DFT (r2SCAN) run on BeAlP2 (beryllium aluminum phosphide) [I-42d] finished: volume = 17.7 Å³ per atom
r²SCAN+rVV10 run on Rb2HgSnTe4 [I-42m] finished: volume = 35.8 Å³ per atom [experimental value: volume 35.31 Å³/atom (100 K, diffraction)]
r²SCAN+U run on MgMn3Fe8O16 (magnesium manganese iron oxide) [R3m] finished: volume = 10.9 Å³ per atom
rSCAN run on CdZnSeTe [P3m1] finished: volume = 28.8 Å³ per atom
DFT (r2SCAN) run on Mn2Ni2SiSb [I-42d] finished: volume = 15.3 Å³ per atom
PET-MAD-S 1.6 (machine-learned potential) run on Nb2Zr2CN [P4mm] finished: volume = 15.2 Å³ per atom
SCAN run on zinc-blende aluminum arsenide [F-43m] finished: volume = 22.8 Å³ per atom [experimental value: volume 22.67 Å³/atom (diffraction)]
DFT-PBEsol run on alpha-molybdenum diboride [P6/mmm] finished: volume = 8.6 Å³ per atom [experimental value: volume 8.14 Å³/atom (diffraction)]
DFT-PBE run on ThB2C [Pmma] finished: volume = 12.3 Å³ per atom
vdW-DF-cx run on bismuth telluroiodide [P-3m1] finished: volume = 37.4 Å³ per atom
DFT (LDA) run on MgZnO2 (magnesium zinc oxide) [P3m1], (0001)-plane biaxial strain: -1.5% finished: volume = 11.5 Å³ per atom
DFT-PBE run on LiPt intermetallic [Pm-3m] finished: volume = 12.9 Å³ per atom [experimental value: LiPt (P-6m2): volume 13.62 Å³/atom (diffraction)]
DFT-PBEsol run on V3MoAl2N2 [P3m1] finished: volume = 11.7 Å³ per atom
revPBE run on lanthanum aluminum germanide [I41md], (001)-plane biaxial strain: +1.2% finished: volume = 24.6 Å³ per atom [experimental value: unstrained LaAlGe (I41md): volume 23.23 Å³/atom (diffraction)]
DFT (r2SCAN) run on EuAuGe (europium gold germanide) [R32] finished: volume = 22.8 Å³ per atom [experimental value: EuAuGe (Imm2): volume 22.27 Å³/atom (diffraction)]
DFT (r2SCAN) run on Y2Au5In [R-3m] finished: volume = 20.5 Å³ per atom
r²SCAN0 run on beryllium chloride [I-43m] finished: volume = 25.9 Å³ per atom [experimental value: BeCl2 (Ibam): volume 22.58 Å³/atom (diffraction)]
CHGNet 0.3.0 (machine-learned potential) run on AuIn2 intermetallic [Fm-3m], (001)-plane biaxial strain: -3% finished: volume = 24.8 Å³ per atom [experimental value: unstrained AuIn2 (Fm-3m): volume 22.91 Å³/atom (diffraction)]
EAM (force field) run on silver [Fm-3m] finished: volume = 17.1 Å³ per atom [experimental value: volume 16.87 Å³/atom (diffraction)]
DFT-PBEsol run on Ta2WIr intermetallic [P4/mmm] finished: volume = 16.2 Å³ per atom
DFT-PBE run on L21 Pd2ZrSn finished: volume = 18.3 Å³ per atom
DFT (r2SCAN) run on HfMnAs [Pnma] finished: volume = 15.9 Å³ per atom
DFT-PBE run on Ca3MgO4 (calcium magnesium oxide) [Pm-3m] finished: volume = 13.2 Å³ per atom
DFT-PBEsol run on In4AsPSb2 [P2221], superlattice, 2/2 stacking finished: volume = 30.6 Å³ per atom